| Crystal | Space group | System | Functional | Remark | Result | expt. |
|---|---|---|---|---|---|---|
| tetragonal cesium bismuth chloride (Cs4BiCl) | I4_1/amd | - | r²SCAN+rVV10 | - | heat of formation -1.05 eV atom⁻¹ | - |
| trigonal Al2PAs | P3m1 | - | GGA-PBEsol | - | cell parameter a 3.934 Å; cell length c 6.464 Å; volumetric mass density 3.065 g/cm³; mean nearest-neighbour (NN) spacing 2.395 Å | - |
| SrMo2O7 | P2/c | - | r2SCAN meta-GGA | - | volumetric mass density 3.37 g/cm³; cohesive energy of the solid 5.73 eV atom⁻¹ | - |
| guanajuatite (bismuth(III) selenide) | - | (100)-oriented surface, 5.8 Å thick layer | r2SCAN meta-GGA | - | E_vac − E_VBM 5.75 eV | - |
| Cr7Se9Cl3 | P1 | - | r2SCAN meta-GGA | - | volumetric mass density 4.76 g/cm³; energy relative to competing phases 44 meV per atom; cohesive energy of the solid 3.63 eV atom⁻¹ | - |
| orthorhombic thallium aluminum titanium oxide (TlAlTi2O6) | Immm | - | r²SCAN+rVV10 | - | bulk modulus K 88 GPa | - |
| orthorhombic barium calcium zirconium oxide (Ba2CaZr2O7) | Cmc2_1 | - | r2SCAN meta-GGA | - | heat of formation -3.43 eV atom⁻¹ | - |
| monoclinic Ra2LaI2Br5 | P2_1/m | - | r²SCAN+rVV10 | - | total (electronic + ionic) dielectric constant 9.1 | - |
| cubic intermetallic TiHg4 | Im-3m | - | GGA-PBEsol | - | magnetization M 0.40 μB per atom | - |
| MgBe2Cl6 | C2 | - | r²SCAN, of the electrons alone, at long wavelengths | - | Δn 0.025; n 1.674 | - |
| tetragonal URuPN | P4/nmm | - | r2SCAN meta-GGA | - | maximum local magnetic moment 1.43 μ_B; saturation magnetization 0.33 T; absolute value of the spin polarization at EF 61 %; E(lowest non-FM order) − E(FM) 37 meV per magnetic atom | - |
| monoclinic barium iron oxide (Ba2FeO4) | P2_1/c | double counting: following, kelvin: 600 | PBEsol+DMFT at 600 K, paramagnetic | - | DMFT band gap in the paramagnetic phase 0.7 eV; largest long-lived local moment along one axis in paramagnetic DMFT 3.7 μ_B; largest single-axis instantaneous local moment from dynamical mean-field theory 3.83 μ_B | - |
| stishovite (silica) | - | - | GGA-PBEsol | - | volume per atom 7.9 Å³ per atom | volume 7.75 Å³/atom (diffraction) |
| orthorhombic sodium copper zirconium telluride (NaCuZrTe3) | Cmcm | - | r²SCAN+rVV10 | - | volumetric mass density 5.86 g/cm³; energy relative to competing phases 8 meV per atom; cohesive energy of the solid 3.99 eV atom⁻¹; density of states at the Fermi level 0.08 per eV per atom | - |
| MnPtSb | F-43m | (110) surface, 8.8 Å film | GGA-PBE | - | magnetization M 1.35 μB per atom | - |
| wurtzite CdSe | P63mc | - | GGA-PBEsol | - | G_Hill 14.81 GPa; VRH-averaged elastic modulus E 40.60 GPa; stiffness matrix element C11 73.00 GPa; stiffness matrix element C12 44.56 GPa; stiffness matrix element C13 38.03 GPa | shear modulus 15.3 GPa, Young's modulus 41 GPa (polycrystal, 298 K), C11 74.6 GPa (hexagonal, 298 K, ultrasound), C12 45.2 GPa (hexagonal, point group 6mm, single crystal), C13 39.26 GPa (single crystal, 300 K) |
| cubic intermetallic Sr3Ca | Pm-3m | - | r2SCAN meta-GGA | - | maximum local magnetic moment 0.08 μ_B; saturation magnetization 0.04 T; absolute value of the spin polarization at EF 13 %; E(lowest non-FM order) − E(FM) 4 meV per magnetic atom | - |
| monoclinic rubidium strontium protactinium oxide (RbSrPa2O6) | P2_1/m | - | r2SCAN meta-GGA | the magnetic order is undecided | maximum local magnetic moment 0.40 μ_B; saturation magnetization 0.07 T; absolute value of the spin polarization at EF 100 %; E(lowest non-FM order) − E(FM) 0.0 meV per magnetic atom | - |
| ZrGeO4 | I41md | - | r2SCAN meta-GGA | - | electronic dielectric constant 4.55; lowest zone-center optical phonon frequency 37 1/cm; max. Gamma-point phonon frequency (incl. LO/TO splitting) 830 1/cm | - |
| tetragonal Sr2MnO3Cl | P4/nmm | - | HSE06 hybrid DFT | - | HSE06 band gap 0.71 eV | - |
| trigonal magnesium zinc oxide (MgZnO2) | P3m1 | - | GGA-PBEsol | - | lowest ω_opt(Γ) (< 0 if imaginary) 131.1 1/cm; Tr(κL)/3 at 300 K 41.33 W/mK; κL (⊥ c, 300 K) 45.78 W/mK; κL,c(300 K) 32.43 W/mK; Tr(κL)/3 at 300 K with zero isotopic mass variance 45.00 W/mK | - |
| wurtzite aluminum nitride | P6_3mc | -1.5% [11-20] uniaxial strain | HSE06 hybrid DFT | - | computed minimum direct band gap 5.652 eV | unstrained AlN (2H, P63mc): band gap 6.2 eV (direct) |
| monoclinic Fe2OBr4 | C2/m | transition: Néel | r²SCAN+U+rVV10 fit to orders | - | Curie-Weiss temperature from energy mapping -969 K; width of the magnon spectrum from mapping the energies of magnetic orders onto a spin model 77 meV; spin-wave velocity vsw from exchange constants fitted to different magnetic orders 24.0 km s⁻¹ | - |
| triclinic NH3S4Cl2 | P-1 | - | r²SCAN+D4 | - | magnetization M 0.00 μB per atom | - |
| cubic tantalum nickel silicide (Ta3Ni2Si) | Fd-3m | - | r²SCAN+rVV10 | - | volume per atom 14.2 Å³ per atom | - |
| Lu5IrPb2 | Ima2 | - | r2SCAN meta-GGA | - | magnetization M 0.00 μB per atom | - |
| tetragonal cobalt chromium sulfide (CoCr5S8) | I-4m2 | - | r2SCAN meta-GGA | - | heat of formation -0.96 eV atom⁻¹ | - |
| tetragonal cadmium copper sulfide (CdCu2S2) | I4/mmm | - | GGA-PBEsol | - | mean density of states in a window of roughly ±0.2 eV centred on EF 0.374 states/eV per atom | - |
| rhombohedral mercury hafnium titanium sulfide (HgHf2TiS6) | R-3 | - | HSE06 hybrid DFT | - | computed lowest direct bandgap 1.30 eV | - |
| monoclinic aluminium iodide | P2_1/c | - | r²SCAN+rVV10 | - | energy relative to competing phases 7 meV per atom | - |
| rhombohedral silver nitrate | R-3c | with the lattice vectors of NaNO3 | PBE0@PBE | - | computed minimum direct band gap 4.051 eV | - |
| Y3IrI3 | P63/mcm | - | r²SCAN+rVV10, from the Fermi surface | - | average plasma frequency ωp 1.43 eV | - |